Within r²SCAN, Mo3Ni2N in P4132 is found to have an average volume per atom of 12.0 A^3/atom. When it is measured, the volume is 12.17 Å³/atom (diffraction).
Li$_4$EuYbO$_4$ in P$\bar{3}$m1, #164 was studied in r²SCAN, where its mass density equals 6.30 g cm⁻³, its E$_{compound}$ − E$_{competing}$ phases equals 72 meV atom⁻¹, its E$_{coh}$ per atom equals 4.55 eV atom⁻¹ and its density of states at the Fermi energy equals 0.36 per eV per atom.
Within HSE06, tetragonal lithium indium oxide is found to have a calculated E$_{gap}$ of 3.39 eV. As measured, LiInO2 (I41/amd) has an optical gap of 4.0 eV (from a Tauc plot, at an unstated temperature, by diffuse reflectance, on a powder).
Within r²SCAN, ZrIn$_2$ in I4$_1$/amd, #141 is found to have a total magnetic moment per atom of 0.00 μB/atom.
Within MACE-MPA-0 (machine-learned potential), Pt$_2$Al$_3$ in P$\bar{3}$m1, #164 (-3% biaxial strain parallel to (0001)) is found to have an average volume per atom of 15.7 A^3/atom.
TlAuS in Cmcm, #63 was studied in vdW-DF-cx, where its total magnetic moment per atom equals 0.00 μB/atom.
Within r²SCAN, ScAu$_2$Si$_2$ in I4/mmm, #139 is found to have an average volume per atom of 17.6 A^3/atom.
Within r²SCAN, SrCu$_2$As$_2$ in I4/mmm, #139 is found to have a mass density of 6.38 g cm⁻³, an E$_{compound}$ − E$_{competing}$ phases of 10 meV atom⁻¹ and a density of states at the Fermi energy of 0.34 per eV per atom.
cotunnite-type europium dichloride was studied in r2SCAN+rVV10, where its average volume per atom equals 24.5 A^3/atom.
Th2O2SeS in P4mm was studied in PBEsol (remark: doubtful), where its low-frequency dielectric constant equals 25.2.
Ba2GdCu4O8 in Cmmm was studied in r²SCAN, where its heat of formation equals -1.87 eV atom⁻¹.
KCrTe in P4/nmm, #129 was studied in r2SCAN+rVV10, where its total magnetic moment per atom equals 0.00 μB/atom.